Calculated properties

At the r2SCAN0 level, scandium orthotantalate (space group Cmmm, orthorhombic) shows a calculated smallest direct gap of 5.233 eV.
At the GW (G₀W₀@PBE) level, LiBaF3 (space group Pm-3m) (+3% uniaxial strain along [001]) shows a calculated smallest direct gap of 9.659 eV. When unstrained LiBaF3 (Pm-3m) is measured, the optical gap is 10.08 eV (single crystal, VUV absorption edge).
At the DFT (PBE) level, Pb₂SSe (space group P3m1, trigonal) shows a calculated smallest direct gap of 0.964 eV. As measured, PbS0.5Se0.5 (alloy, Fm-3m) has a band gap of 0.33 eV (300 K).
At the TPSS level, β-dimagnesium silicide (-0.5% biaxial strain in the (110) plane) (remark: doubtful: the gap is so narrow that the bands may be crossed or inverted) shows a calculated smallest direct gap of 2.014 eV. Experimentally, unstrained Mg2Si (Fm-3m) has a smallest direct gap of 2.17 eV.
According to HSE06@PBE, Ag₂Al₂SeS₃ (space group C2, monoclinic) (+1.5% biaxial strain in the (001) plane) has a calculated smallest direct gap of 2.788 eV.
At the GW (G₀W₀@PBE) level, zinc-blende cadmium(II) telluride (+1.2% biaxial strain in the (001) plane) shows a calculated smallest direct gap of 1.333 eV. Measurements on unstrained CdTe (zinc blende, F-43m) find a band gap of 1.5 eV.
According to vdW-DF, NaNCO (space group R3m, rhombohedral) (+1% biaxial strain in the (11-20) plane) has a calculated smallest direct gap of 4.639 eV.
At the GW (G₀W₀@PBE) level, Rb₂PdF₆ (space group Fm3̄m, cubic) shows a calculated smallest direct gap of 6.090 eV.